Computed values

formula, symmetry, system, theory, remark, result, lab value
HfSnPtS6, -, "substitutional antimony impurity at the platinum site in a sheet, 1-in-4 replacement", PET-OMat-S (machine-learned potential), -, energy of substitution 0.73 eV, -
Fe2HfIn, Pmma, -, r2SCAN meta-GGA, -, Fe-3d N(EF) per eV per Fe atom 0.52; Hf-5d N(EF) per eV per Hf atom 0.57; In-5s N(EF) per eV per In atom 0.036; In-5p N(EF) per eV per In atom 0.25, -
Sr4Pt2Au, #166, -, r2SCAN meta-GGA, -, real part ε1 of the complex permittivity for 633 nm light 0.02; imaginary permittivity ε″ at 633 nm 5.8, -
YbCd, Pm-3m, -, r2SCAN meta-GGA, -, avg. Bader vol. (Yb) 19.3 Å³; avg. Bader vol. (Cd) 33.2 Å³, -
BaPO3, #160, -, DFT (PBEsol), doubtful, hole effective mass mh* harmonically averaged over directions 5.787 m_e, -
"In0.9375Ga0.0625Sb/In0.75Ga0.25Sb heterojunction, (001) orientation, at the in-plane lattice constant of In0.75Ga0.25Sb", -, -, HSE06 + spin-orbit coupling, -, conduction band offset of In0.75Ga0.25Sb with respect to In0.9375Ga0.0625Sb -0.051 eV; valence band offset of In0.9375Ga0.0625Sb with respect to In0.75Ga0.25Sb 0.046 eV; computed Eg(In0.9375Ga0.0625Sb) 0.082 eV; computed Eg(In0.75Ga0.25Sb) 0.077 eV, -
BaGd2CuO5, Pnma, -, r2SCAN+U, -, V/N 14.2 Å³/atom, volume 14.16 Å³/atom (diffraction)
zinc(II) oxide, -, pair made of a substitutional indium impurity at the zinc site and a substitutional silicon impurity at the zinc site, HSE06 hybrid DFT, -, total spin moment for q = +3 0 Bohr magnetons, -